Laboratory data

Q: What unit cell volume has been measured for FeTiO3 (ilmenite, R-3, hexagonal axes, Z = 6)?
A: 314.7 Å³, or 10.49 Å³ per atom.

Q: What unit cell volume has been measured for NaMgF3 (Pnma, 20 atoms per cell, diffraction)?
A: 226.1 Å³, or 11.31 Å³ per atom.

Q: What unit cell volume has been measured for PrCuMo2O8 (Pbca, 96 atoms per cell, diffraction)?
A: 1527 Å³, or 15.91 Å³ per atom.

Q: What unit cell volume has been measured for HfFeGe (ZrNiAl type, P-62m, Z = 3, X-ray diffraction)?
A: 138.6 Å³, or 15.40 Å³ per atom.

Q: What unit cell volume has been measured for Gd3CuAl3Ge2 (P-62m, 9 atoms per cell, X-ray diffraction)?
A: 180.8 Å³, or 20.09 Å³ per atom.

Task: give the experimental result for Co2TiO4 (spinel, Fd-3m, 56 atoms per cell).
Answer: unit cell volume 599.3 Å³, or 10.70 Å³ per atom

Q: What unit cell volume has been measured for Lu (hcp, P63/mmc, 2 atoms per cell, 298 K)?
A: 58.88 Å³, or 29.44 Å³ per atom.

Q: What unit cell volume has been measured for HoP5O14 (Pnma, 80 atoms per cell, diffraction)?
A: 990 Å³, or 12.37 Å³ per atom.

Task: give the experimental result for TaS2 (1T, P-3m1, Z = 1, X-ray powder diffraction).
Answer: unit cell volume 57.94 Å³, or 19.31 Å³ per atom

Task: give the experimental result for NaInS2 (R-3m, hexagonal axes, Z = 3, diffraction).
Answer: unit cell volume 249.1 Å³, or 20.76 Å³ per atom

Task: give the experimental result for Na3Ca3InP4 (P63mc, 22 atoms per cell, 200 K, diffraction).
Answer: unit cell volume 542.1 Å³, or 24.64 Å³ per atom

Task: give the experimental result for C6H6O3N2F4 (P21, 42 atoms per cell, 150 K, diffraction).
Answer: unit cell volume 427.4 Å³, or 10.18 Å³ per atom